κ-BMo4Zr9
functional: r²SCAN
E_f: -0.1 eV per atom

Ca2Al2O5(110) on SrO2(001)
functional: r2SCAN+rVV10
separation work: 0.866 J/m²
shortest film–substrate distance: 1.73 Å
interface dipole potential step ΔV: -1.20 eV

PuPO4 (P21/c)
functional: r2SCAN+U
energy above hull (E_hull): 0.0 meV atom⁻¹
ρ: 7.59 g/cm3
measured: density = 7.55 g/cm³ (monoclinic)

ScOBr/MoxW1−xTe2 (x = 0.5) heterobilayer
functional: r2SCAN+rVV10 with HSE06 band edges
conduction-band offset (top layer minus the bottom layer): 0.296 eV

ordered W0.75Mo0.25(101) surface (Immm, No. 71), top layer W, then W and W
functional: r²SCAN
work function Φ: 4.0 eV

CaF6MgNa2 (P21/c, No. 14)
functional: r²SCAN
energy above hull (E_hull): 41 meV atom⁻¹
cohesive energy: 4.70 eV per atom
ρ: 2.96 g/cm3

zinc-blende AsGa (F-43m, No. 216), pair made of substitutional N on the As site and substitutional Si on the Ga site
functional: HSE
complex binding energy ((N_As-Si_Ga) (q = +1) formed from N_As (q = 0) + Si_Ga (q = +1), energy cost of separating the pair): -0.10 eV
complex binding energy ((N_As-Si_Ga) (q = -1) formed from N_As (q = 0) + Si_Ga (q = +1) + 2 e⁻, energy cost of separating the pair): 0.24 eV

Ni3TeO6 (P21/c)
functional: r2SCAN+U
energy above hull (E_hull): 66 meV atom⁻¹
ρ: 6.42 g/cm3
ΔH_f (incl. SOC): -1.190 eV per atom
measured: Ni3TeO6 (R3): formation enthalpy = -1.311 eV/atom (powder, 298 K, transpiration vapour pressure)

amorphous Ge49Te32Se19
functional: r2SCAN+rVV10
remark: a learned potential made the glass
mass density: 5.27 g/cm3

Ru2ScSn2 (Pmmn, No. 59)
functional: r²SCAN
ε_1 at 633 nm: 0.69
ε″(633 nm): 17

CuGePdRu (F-43m, No. 216)
functional: r²SCAN
ω_p: 5.05 eV
rms Fermi velocity ⟨v_F²⟩^(1/2): 5.60 ×10⁵ m/s
resistivity–mean free path product (ρλ): 12.2 ×10⁻¹⁶ Ω m²

Ga5Ge (Cmmm, No. 65)
functional: r²SCAN
optical absorption per unit volume of a small spherical particle in water between 400 and 700 nm: 2.4 μm²/μm³
optical absorption per unit volume of a small spherical particle in water between 700 and 1350 nm: 0.79 μm²/μm³

amorphous Al26.5Hf6.3Zr6.3Y2.9O34.7N23.2
functional: r2SCAN+rVV10
remark: a learned potential made the glass
high-frequency relative permittivity (ε_∞): 4.33
static dielectric constant: 15.1

Al2Ga2Sb3P (Cmm2)
functional: r²SCAN
computed band gap: 0.5 eV

HgAlSiO4(OH) (Pnma)
functional: r²SCAN
shear modulus G: 72 GPa
Young's modulus (Y): 184 GPa

AsO5Ta (P4/n, No. 85)
functional: GGA-PBEsol
static dielectric constant: 17